When Y9Mg5Pt4 in P4/mmm is calculated with DFT (r2SCAN), the distance to the convex hull is 4 meV per atom, the E_coh per atom is 4.51 eV/atom, the DOS at the Fermi level is 0.75 per eV per atom, the unrenormalized Sommerfeld coefficient γ0 is 31.9 mJ/(mol K²), the ρ_calc is 6.19 g cm⁻³ and the spin-orbit-corrected formation energy per atom is -0.699 eV/atom.
When PdCu5Au6 in Cmmm is calculated with DFT (r2SCAN), the distance to the convex hull is 8 meV per atom, the E_coh per atom is 3.75 eV/atom, the DOS at the Fermi level is 0.29 per eV per atom, the unrenormalized Sommerfeld coefficient γ0 is 8.2 mJ/(mol K²), the ρ_calc is 14.98 g cm⁻³ and the spin-orbit-corrected formation energy per atom is -0.086 eV/atom.
When PtCu3 in I4/mmm is calculated with DFT (r2SCAN), the distance to the convex hull is 16 meV per atom, the E_coh per atom is 4.48 eV/atom, the DOS at the Fermi level is 0.31 per eV per atom, the unrenormalized Sommerfeld coefficient γ0 is 2.88 mJ/(mol K²), the ρ_calc is 12.78 g cm⁻³ and the spin-orbit-corrected formation energy per atom is -0.131 eV/atom. Experiment gives PtCu3 (Pm-3m) a formation enthalpy of -43.19 kJ/mol (powder, direct synthesis calorimetry).
When CaCu3Cr4O12 in Im-3 is calculated with r²SCAN+U, the distance to the convex hull is 20 meV per atom, the DOS at the Fermi level is 0.55 per eV per atom, the unrenormalized Sommerfeld coefficient γ0 is 26.0 mJ/(mol K²) and the ρ_calc is 5.52 g cm⁻³.
We ran DFT (r2SCAN) on Ti4Co2In5 in P2/m and found that its distance to the convex hull is 15 meV per atom, its E_coh per atom is 3.95 eV/atom, its DOS at the Fermi level is 0.40 per eV per atom, its unrenormalized Sommerfeld coefficient γ0 is 10.2 mJ/(mol K²) and its ρ_calc is 7.43 g cm⁻³.
When In3Sn2Bi in P21/m is calculated with DFT (r2SCAN), the distance to the convex hull is 71 meV per atom, the E_coh per atom is 2.62 eV/atom, the DOS at the Fermi level is 0.45 per eV per atom, the unrenormalized Sommerfeld coefficient γ0 is 6.36 mJ/(mol K²), the ρ_calc is 7.77 g cm⁻³ and the spin-orbit-corrected formation energy per atom is 0.043 eV/atom.
We ran DFT (r2SCAN) on Hf2Pd6Au in C2/m and found that its distance to the convex hull is 94 meV per atom, its E_coh per atom is 5.22 eV/atom, its DOS at the Fermi level is 0.61 per eV per atom, its unrenormalized Sommerfeld coefficient γ0 is 13.05 mJ/(mol K²), its ρ_calc is 13.66 g cm⁻³ and its spin-orbit-corrected formation energy per atom is -0.698 eV/atom.
When TiTa3Nb in C2/m is calculated with DFT (r2SCAN), the distance to the convex hull is 39 meV per atom, the E_coh per atom is 6.96 eV/atom, the DOS at the Fermi level is 1.34 per eV per atom, the unrenormalized Sommerfeld coefficient γ0 is 15.85 mJ/(mol K²), the ρ_calc is 12.74 g cm⁻³ and the spin-orbit-corrected formation energy per atom is 0.027 eV/atom.